DFT results

According to r2SCAN+rVV10, La2PtTe [P63/mmc] has an unscreened Drude plasma energy of 1.55 eV, a lowest bare plasma energy over all polarisations of 1.02 eV, a lowest-energy plasmon of 12.52 eV, a solar energy absorption of an opaque layer of 58 %, a visible light transmittance of a 10 nm film of 59 % and a spectral width of the hyperbolic regime of 0.12 eV.

According to DFT-HSE06, FeCo4Ni8 [C2/m] (at 4 GPa) has an average DOS within approximately ±0.4 eV of the Fermi level of 0.337 states/eV per atom, a degree of spin polarisation around E$_{F}$ of -39.71 % and a max. atomic spin moment m$_{s}$ of 3.289 μB.

According to r2SCAN+rVV10, Rb2CuBrCl3 [Aea2] has a volume of 29 Å3/atom.

At the DFT-r2SCAN level, LuFe$_{2}$ [#194] shows a crystal density of 10.1 g/cm³.

According to DFT-r2SCAN, a (0001) slab of Mg$_{3}$Rh$_{4}$Sb [#166] (outermost layer Rh, subsurface Sb and, on the other side, outermost layer Mg, subsurface Rh) has an average surface energy of 1.80 J m⁻² and a half the trace of the mean surface stress tensor (tensile positive) of 1.5 N/m.

At the DFT-r2SCAN level, TiNi$_{6}$Zn [#123] shows a lattice parameter a of 5.039 Å and a c of 3.526 Å.

At the r2SCAN+rVV10 level, AlSb(111)B covered by MgB$_{4}$(100), coincidence cell 2 shows a work of separation (WoS) of 1.21 J m⁻² and a shortest film–substrate distance of 2.11 Å.

At the DFT-r2SCAN level, ordered Cs$_{0.75}$Li$_{0.25}$F [#12] shows an rms displacement of F along the a axis at 298 K of 0.153 Å, a u$_{rms}$(F) along b at 298 K of 0.162 Å and a u$_{rms}$,∥c(F, 298 K) of 0.182 Å.

At the DFT-r2SCAN level, Pd$_{6}$Au$_{2}$Zn [#12] shows a bulk modulus K of 172 GPa.

According to DFT-r2SCAN, CuCr$_{4}$GeS$_{8}$ [#216] has a position of the reflectivity dip of 640 nm and a minimum reflectance of the dip of 32 %.

According to DFT-r2SCAN, Na2Li2ZrSe4 [C2/m] has an electron m* (∥ b) of 0.25 m_0 and an effective electron mass in the c direction of 0.59 m_0.

According to DFT-PBEsol, MnNi [#65] (remark: doubtful) has a net spin moment of 0.7 μ_B/atom.

At the MACE-MPA-0 (machine-learned potential) level, a (100) slab of Ag$_{2}$AlBSe$_{4}$ [#82] (d$_{slab}$ = 5.8 Å) shows a specific surface energy of 0.4 J m⁻².

At the G₀W₀@r2SCAN level, bismuthinite (Bi$_{2}$S$_{3}$) (structure from r2SCAN with the rVV10 vdW correction) shows a computed band-gap energy of 2.0 eV. Measurements on Bi2S3 (Pnma) find a band gap of 1.3 eV (orthorhombic).

According to EAM (force field), Ni$_{2}$Pd$_{2}$Au [#59] (2/2 superlattice) has a shear modulus (VRH average) of 39.85 GPa, a Young's modulus (Voigt–Reuss–Hill average) of 110.3 GPa, a Poisson's ratio ν$_{H}$ in the Hill approximation of 0.384, a speed of sound (longitudinal, polycrystalline) of 4.106 km s⁻¹, a S-wave velocity of the polycrystalline material of 1.780 km s⁻¹ and a θ$_{D}$ from elastic constants of 248.8 K.

According to DFT-r2SCAN, Mg3PtAu [Fmmm] has a NN Au–Au separation of 2.65 Å and a minimum Mg–Pt interatomic distance of 2.68 Å.

According to DFT-r2SCAN, a (100) slab of Bi$_{2}$Cu$_{2}$O$_{2}$TeSe [#99] (outermost layer BiCuOTe, subsurface BiCuOSe and, on the other side, outermost layer BiCuOSe, subsurface BiCuOTe) has an average surface energy of 0.42 J m⁻² and a half the trace of the mean surface stress tensor (tensile positive) of -0.3 N/m.

According to r2SCAN shifted to the HSE06 gap, LaCuMnSe$_{3}$ [#11] has a n (λ = 589 nm, E nearly ⊥ bc) of 3.19, a n(589 nm) at 6° from the b axis of 3.24 and a refractive index (589 nm, 8° from c) of 3.27.

At the rev-vdW-DF2 level, BiBr$_{3}$ [#14] (under uniaxial strain of +0.5% in the [010] direction) shows an energy difference ΔE with respect to the unstrained lattice of 0.019 meV per atom and a uniaxial stress σ (positive in tension) of 0.086 GPa.

At the DFT-HSE06 level, K$_{2}$AgAs [#63] shows a computed smallest direct band-gap energy E$_{g}$,dir of 1.97 eV and a computed band gap with SOC of 1.81 eV.

At the DFT-r2SCAN level, Ca2Ga3Al5 [Ibam] shows a computed band-gap energy of 0.0 eV.

At the DFT-r2SCAN level, spinel LiV$_{2}$O$_{4}$ shows a formation enthalpy of -2.6 eV per atom.

According to DFT-PBEsol, TiNb$_{2}$V$_{2}$N$_{5}$ [#156] has a bulk modulus K of 327 GPa.

According to r2SCAN with HSE06 band edges, interstitial gallium in α-Ga$_{4}$GeO$_{8}$ (remark: further charges may be stable) has an E$_{ZPL}$ (hole capture, initial charge +1) of 2.76 eV, a Franck–Condon relaxation energy on hole trapping by the +1 charge state of 1.20 eV, an E$_{em}$ (radiative h⁺ capture, initial charge +1) of 1.56 eV and a FWHM at 300 K of the luminescence from hole capture by a centre of charge +1 of 0.67 eV.